{"formula": "AgCo2La", "sg": "P4/mmm, tetragonal", "xc": "HSE12s", "magnetization M [μB/atom]": 0.65}
{"formula": "NSbZr6", "sg": "R-3, rhombohedral", "xc": "r2SCAN", "density of states at the Fermi energy including spin-orbit interaction [per eV per atom]": 0.71}
{"formula": "AsCs2KO4", "sg": "P21/m, monoclinic", "xc": "r²SCAN shifted to the HSE06 gap", "E_onset (direct absorption, α = 1/μm) [eV]": 6.13, "calculated optical absorption onset relative to E_g [eV]": 0.69, "E_onset (direct absorption, α = 10/μm) [eV]": 6.74, "α_direct at λ = 589 nm [per μm]": 0.00, "ideal PCE at 0.5 μm absorber thickness (direct transitions only) [%]": 0.0}
{"formula": "BaCoO5Sr2", "sg": "I4/mcm, tetragonal", "case": "temperature: 300 K", "xc": "r²SCAN+U", "lattice contribution to the thermal conductivity along a within one grain of size 100 nm [W/mK]": 1.7, "single-grain lattice thermal conductivity κ_l (b axis, 100 nm grain) [W/mK]": 1.7, "κ_L along c in a single 100 nm grain [W/mK]": 1.8}
{"formula": "CeCl6Pt", "sg": "C2/m, monoclinic", "xc": "r²SCAN+rVV10", "main component V_zz of the EFG tensor at Ce [×10²¹ V/m²]": -17.0, "electric field gradient asymmetry η at the cerium nucleus": 0.93}
{"formula": "B2Ba2CaO6", "sg": "C2/m, monoclinic", "case": "oxygen-site nitrogen, 8j position, fractional coordinates 0.02, 0.28, 0.27, at the defect's most favourable allowed chemical potentials", "xc": "r²SCAN with HSE06 band edges", "formation energy with the Fermi level at midgap [eV]": 1.75}
{"formula": "NiH3IO6·6H2O", "sg": "Pc", "xc": "r²SCAN+rVV10", "E_above_hull [meV atom⁻¹]": 5, "cohesive energy per atom [eV per atom]": 3.57, "ρ_calc [g/cm3]": 2.87, "ΔE_f with SOC [eV per atom]": -0.962}
{"formula": "Hf4CuZn", "sg": "P4/mmm", "xc": "r2SCAN", "shear modulus [GPa]": 62.1, "Young modulus [GPa]": 159, "ν": 0.28, "ρ_calc [g/cm3]": 12.2, "B [GPa]": 123, "universal elastic anisotropy (A_U)": 0.69}
{"formula": "CaYAgSe2S", "sg": "Cmcm", "xc": "HSE06", "calculated E_gap [eV]": 2.22}
{"formula": "CuNb2O6", "sg": "Pbcn", "xc": "r2SCAN", "average linear coefficient of thermal expansion (CTE) at 100 K [×10⁻⁶ K⁻¹]": 3.0, "average linear coefficient of thermal expansion (CTE) at 200 K [×10⁻⁶ K⁻¹]": 5.2, "average linear coefficient of thermal expansion (CTE) at room temperature [×10⁻⁶ K⁻¹]": 6.3, "average linear coefficient of thermal expansion (CTE) at 400 K [×10⁻⁶ K⁻¹]": 6.9, "average linear coefficient of thermal expansion (CTE) at 500 K [×10⁻⁶ K⁻¹]": 7.2, "average linear coefficient of thermal expansion (CTE) at 700 K [×10⁻⁶ K⁻¹]": 7.5}
{"formula": "P63/mmc Ti(10-11) on Fm-3m MgS(100), fit 2", "xc": "r²SCAN+rVV10", "remark": "this method failed a lab check: work of separation", "ideal work of separation [J m-2]": 1.67}
{"formula": "B2C35OSi34", "sg": "Pmm2, orthorhombic", "xc": "r2SCAN", "shear modulus [GPa]": 197, "Young modulus [GPa]": 458}
{"formula": "Al2GeTe", "sg": "I-42d", "xc": "Boltzmann equation in the hybrid HSE06", "proportion of lattice thermal conductivity due to interband phonon tunnelling at room temperature (Boltzmann transport, HSE06) [%]": 0.63, "ratio of κ_L along the most conductive direction to that along the least conductive at room temperature (Boltzmann transport, HSE06)": 1.07, "lowest principal lattice thermal conductivity (LTC) at room temperature from an HSE06 phonon BTE calculation [W/mK]": 21.42, "phonon ⟨Γ/ω⟩ at room temperature (HSE06, BTE) [%]": 0.74, "average κ_L at room temperature (HSE06, BTE) [W/mK]": 22.48, "directionally averaged HSE06 κ_L at room temperature with 20 nm grains [W/mK]": 3.42}
{"formula": "CaO6SnTe", "sg": "P-31c, trigonal", "xc": "r²SCAN shifted to the HSE06 gap", "n(E ⊥ c) at 589 nm": 1.86, "refractive index along the c axis at 589 nm": 1.79}
{"formula": "Ag8Ca3", "sg": "Im-3m, cubic", "xc": "r2SCAN", "mean Bader basin volume V_Bader of Ca [Å3]": 16.9, "mean Bader basin volume V_Bader of Ag [Å3]": 23.3}
{"formula": "Al4Sb3Se", "sg": "Pmm2, orthorhombic", "xc": "r2SCAN", "average volume per atom [Å3/atom]": 22.6}
{"formula": "fcc Al(111) deposited on cubic GaP(111)B, coincidence cell 2", "xc": "r²SCAN+rVV10", "minimum distance across the interface d_min [Å]": 2.45, "interfacial dipole shift [eV]": -0.281}
{"formula": "Cd2Sn2As3P", "sg": "C2", "xc": "r²SCAN+rVV10", "ρ_calc [g/cm3]": 5.47, "E_hull (compound itself excluded from the hull) [meV atom⁻¹]": 2, "cohesive energy per atom [eV per atom]": 2.96}
{"formula": "ordered Cs1.5Li0.5CuBr4", "sg": "C2/m, monoclinic", "xc": "r²SCAN+U+rVV10", "E_above_hull [meV atom⁻¹]": 52, "ρ_calc [g/cm3]": 4.16}
{"formula": "wurtzite BP", "sg": "P63mc, hexagonal", "case": "(10-10) surface, 8.3-Å-thick slab", "xc": "HSE06@PBE", "calculated minimum direct band gap [eV]": 2.615, "observed": "BP (F-43m): smallest direct gap = 4.25 eV (film, photo- and electroreflectance)"}
{"formula": "FeNbRu2", "sg": "P4/mmm, tetragonal", "xc": "rVV10", "magnetization M [μB/atom]": 1.05}
{"formula": "Co2IrSi", "sg": "F-43m, cubic", "xc": "r2SCAN", "ε_1 at 633 nm": 14, "imaginary part of the dielectric function at 633 nm": 16}
{"formula": "AsSn3Ta12", "sg": "Pmmm, orthorhombic", "xc": "r2SCAN", "main component V_zz of the EFG tensor at As [×10²¹ V/m²]": -2.05, "electric field gradient asymmetry η at the arsenic nucleus": 0.16, "As quadrupolar coupling constant C_Q (absolute value) [MHz]": 15.4, "highest nuclear quadrupole resonance frequency of arsenic [MHz]": 7.75}
{"formula": "C12H8IN3", "sg": "P-1", "xc": "r²SCAN+rVV10", "B/G": 2.59, "longitudinal sound velocity [km/s]": 3.16, "transverse acoustic velocity [km/s]": 1.59, "average speed of sound [km/s]": 1.79, "characteristic Debye temperature Θ [K]": 240, "amorphous limit of the lattice thermal conductivity [W/mK]": 0.72}
{"formula": "As2BaMgSr", "sg": "Cmc21, orthorhombic", "xc": "r²SCAN and r²SCAN+rVV10", "remark": "signs depend on the cell's orientation", "electronic EO coefficient r33^el [pm/V]": 1.45, "electronic EO coefficient r42^el [pm/V]": -0.36, "electronic EO coefficient r23^el [pm/V]": -0.36, "electronic EO coefficient r13^el [pm/V]": -0.11, "electronic EO coefficient r51^el [pm/V]": -0.11}
{"formula": "N3YZr2", "sg": "I4/mmm, tetragonal", "case": "(101) surface, terminated by half a layer of Y over N", "xc": "r2SCAN", "surface relaxation Δz of the outer Y atoms (relative to the slab center, outward positive) [Å]": -0.03}
{"formula": "AgO2PoRb5", "sg": "P4/mmm, tetragonal", "xc": "r²SCAN+rVV10 shifted to the HSE06 gap", "n(E ⊥ c) at 589 nm": 1.94, "refractive index along the c axis at 589 nm": 2.06}
{"formula": "Sr2SnS4", "sg": "Cmmm", "xc": "HSE06", "calculated smallest valence-to-conduction band separation at the same k-point [eV]": 1.84, "calculated electronic band gap E_g with SOC included [eV]": 1.83, "calculated SOC-corrected minimum direct gap [eV]": 1.83}
{"formula": "C18H15ClN2O2S", "sg": "P-1, triclinic", "xc": "r²SCAN + spin-orbit coupling", "valence-band spin splitting [meV]": 0.00, "spin-splitting coefficient α_VB [eV Å]": 0.00, "conduction-band spin splitting Δ_c [meV]": 0.00, "spin-splitting parameter α of the conduction band [eV Å]": 0.00}
{"formula": "Br6NaPb2Tl", "sg": "R3, rhombohedral", "xc": "r²SCAN+rVV10", "m*_DOS (electrons) [m_e]": 2.8, "effective density of states in the conduction band at room temperature [cm^-3]": 1.2e+20, "CB1–CB2 separation [eV]": 0.00, "m_h* [m_e]": 0.64, "valence band DOS mass [m_e]": 0.61, "effective density of states in the valence band at room temperature [cm^-3]": 1.2e+19}
{"formula": "tetragonal Cu2HgSiTe4(103) on top of orthorhombic InS(101)", "xc": "r²SCAN+rVV10 with HSE06 band edges", "E_v(film) - E_v(substrate) [eV]": 0.80, "E_c(film) - E_c(substrate) [eV]": -0.40}
{"formula": "NiO", "sg": "R-3m, rhombohedral", "case": "[11-20] axis strained uniaxially by -2.25%", "xc": "PBEsol+DMFT", "max. long-lived d moment (PM state) [μB]": 1.876, "largest instantaneous d-shell magnetic moment [μB]": 1.907}